DFT results

According to DFT (r2SCAN), KPdF4 (space group Cmcm) has a mean Bader charge (K) of 0.92 e, a mean Bader charge (Pd) of 1.62 e and a mean Bader charge (F) of -0.63 e.

At the DFT (r2SCAN) level, Ba3ScIr2O9 (space group P-3m1) shows a magnetisation of 0.17 T and a spin polarisation at Fermi level of -100 %.

According to r2SCAN+rVV10, NaCa2Cl5 (space group Cmcm) has a distance to the next valence band of 0.19 eV.

At the hybrid DFT (HSE06) level, a gallium-on-germanium substitution (GaGe) in SrAl2GeO6 (space group C2/c) (remark: further charges may be stable) shows a transition level above valence band (0/-1) of 1.18 eV and a transition level below conduction band (0/-1) of 4.43 eV.

At the DFT (r2SCAN) level, YFe2Al9 (space group I41/amd) shows a nearest neighbours (Fe–Al) of 2.51 Å, a nearest neighbours (Al–Al) of 2.59 Å and a nearest neighbours (Y–Al) of 3.26 Å.

According to DFT (r2SCAN), La3Mg3Pd2Au (space group P-62m) has a mean Bader charge (La) of 1.30 e, a mean Bader charge (Mg) of 1.25 e, a mean Bader charge (Pd) of -2.23 e and a mean Bader charge (Au) of -3.17 e.

According to DFT (r2SCAN), Y2Ni4ZnSi3 (space group P-4m2) has a resistivity times mean free path along worst axis of 18.1 ×10⁻¹⁶ Ω m².

According to r2SCAN+rVV10, non-crystalline Si0.78K0.22O1.67 (remark: a learned potential made the glass) has a density of 2.245 g/cm³, a Young's modulus of 45.000 GPa, a mean coordination of the cations of 4.514, a mean bond length of 2.011 Å and a formation energy of -2.887 eV/atom.

At the r2SCAN+rVV10 level, HgZnSe2 (space group Pmn21) shows a gap slope with pressure of 37.6 meV/GPa, a calculated gap slope with log volume of -2.21 eV, a calculated least direct gap slope with log volume of -2.21 eV and a hydrostatic bulk modulus of 58.9 GPa.

According to r2SCAN with HSE06 band edges, chalcopyrite ZnSiP2 (space group I-42d) has a p type limit above valence band of -0.07 eV and a n type limit below conduction band of -0.07 eV.

At the r2SCAN+U level, Ba3Mn2NbO9 (space group C2/m) shows a nearest neighbours (Mn–O) of 1.94 Å, a nearest neighbours (Nb–O) of 1.97 Å and a nearest neighbours (Ba–O) of 2.76 Å.

According to DFT (PBEsol), YNaSSe (space group Cmmm) has a volume of 23.3 Å³ per atom.

At the r2SCAN shifted to the HSE06 gap level, Ac3O4Br (space group Cmcm) shows an onset of direct absorption at 1 per μm of 5.05 eV, a calculated onset above band gap of 0.77 eV, an onset of direct absorption at 10 per μm of 6.14 eV, a direct absorption at 589 nm of 0.00 per μm and an efficiency of an ideal solar cell 0.5 μm thick by direct absorption of 0.0 %.

According to DFT (r2SCAN), SrCu2Ge2(101) surface (space group I4/mmm) (terminated by a half-occupied layer of Sr, with Cu beneath) has a tensile surface stress averaged over directions of 0.9 N/m.

At the DFT (r2SCAN) level, AuCu3-type ThSn3 shows an elastic constant (C11) of 97.7 GPa, an elastic constant (C12) of 62.5 GPa and an elastic constant (C44) of 39.7 GPa.

According to DFT (r2SCAN), LaPd2Bi (space group P63/mmc) has a wavelength (dip in reflectance) of 620 nm and a reflectance (dip in reflectance) of 27 %.

According to DFT (r2SCAN), the (100) surface of Cr5Ge3 (space group I4/mcm) (ending in Cr over Ge) has a moment within spheres of topmost atoms (Cr) of 3.42 μB.

At the r2SCAN with HSE06 band edges level, an aluminum-on-germanium substitution (AlGe) in Ca2Ge7O16 (space group P-4b2) (4g (0.37, 0.87, 0), in the defect's most favourable growth limit) shows a formation energy with Fermi level at valence band top (charge -1) of 3.38 eV.

According to DFT (r2SCAN), ScZr3N4(010) surface (space group Cmmm) has a surface energy of 1.55 J/m².

According to r2SCAN+rVV10, C3H6KO7P (space group P212121) has a field gradient Vzz (K) of -2.09 ×10²¹ V/m², a field gradient's asymmetry (K) of 0.52, a quadrupole coupling size (K) of 3.05 MHz, a highest NQR line (K) of 1.59 MHz, a field gradient Vzz (P) of 4.79 ×10²¹ V/m² and a field gradient's asymmetry (P) of 1.

At the r2SCAN+D3(BJ) level, In2Se5 (space group Cc) (-3% uniaxial strain along [100], other dimensions held) shows a mean distance to the nearest neighbour of 2.495 Å, a shortest distance from In to its first shell of neighbours of 2.543 Å and a longest distance from In to its first shell of neighbours of 2.741 Å.

According to r2SCAN with HSE06 band edges, S on N's site in Hf2N2S (space group Immm) has a zero phonon line (hole capture at charge 0) of 2.71 eV, a relaxation energy (hole capture at charge 0) of 0.63 eV, a mean phonon energy (hole capture at charge 0) of 42 meV, a lower bound on the Huang Rhys factor (hole capture at charge 0) of 15.0, a classical barrier to nonradiative capture (hole capture at charge 0) of 1.70 eV and an emission peak if radiative (hole capture at charge 0) of 2.08 eV.

At the DFT (r2SCAN) level, Ba5GeSi2 (space group I4/mcm) shows a formation energy of -0.52 eV per atom.

At the DFT (r2SCAN) level, Ca2Mg3Pt2In (space group Cm) shows an elastic constant (C46) of 2.8 GPa.

According to HSEsol, BeZn2Te3 (space group P3m1) (at a pressure of 0.5 GPa) has a lowest optical phonon at the zone centre (negative if imaginary) of 41.15 cm⁻¹.

At the r2SCAN+SOC level, p-type transport in CuInSeS (space group I212121) (remark: The undoped crystal's own electrons and holes change the coefficient by 10 μV/K or more up to 10¹⁸ per cm³ at 300 K, up to 10¹⁹ at 600 K and up to 10²⁰ at 900 K, and the second set's often at heavier doping and lower temperature too. Those values, of which some even have their sign reversed, hang on the gap, and on giving electrons and holes the same relaxation time. r2SCAN usually makes a gap too narrow. HSE06 gives these bands a gap of 0.97 eV) shows a Seebeck coefficient at 900 K (doping 1e+18 per cm³) of -89 μV/K, a Seebeck coefficient at 900 K (doping 1e+19 per cm³) of -16 μV/K, a Seebeck coefficient at 900 K (doping 1e+20 per cm³) of 301 μV/K and a Seebeck coefficient at 900 K (doping 1e+21 per cm³) of 168 μV/K.

At the r2SCAN+rVV10 level, Ba3LuYS6 (space group R-3c) shows a quadrupole coupling size (Lu) of 502 MHz, a highest NQR line (Lu) of 108 MHz, a field gradient Vzz (Y) of -8.38 ×10²¹ V/m², a field gradient's asymmetry (Y) of 0.00, a field gradient Vzz (S) of -1.39 ×10²¹ V/m² and a field gradient's asymmetry (S) of 0.89.

At the DFT (r2SCAN) level, Cr2SnGe (space group I4/mmm) shows a magnetic moment of 0.00 μB per atom.

At the r2SCAN+rVV10 level, CsHfSe2F (space group P21/m) shows an energy above hull of 0.0 meV/atom, a cohesive energy of 5.01 eV/atom, a density of 5.82 g/cm³ and a formation energy with spin-orbit coupling of -2.261 eV/atom.

At the strained cells' stresses (r2SCAN+rVV10) level, Pt2SnSiSe2 (space group P21) (temperature: 900, bands: hse06, carriers: holes, doping: 19) shows a longitudinal modulus, as AMSET was given it of 224 GPa.

According to DFT (r2SCAN), K3Li2RuF9 (space group P-3m1) has an energy above hull of 22 meV/atom, a cohesive energy of 4.10 eV/atom and a density of 3.33 g/cm³.

As measured, TbVO4 (I41/amd) has a volume of 13.58 Å³/atom (diffraction). At the RPBE level, zircon-type TbVO4 shows a volume of 14.2 Å³ per atom.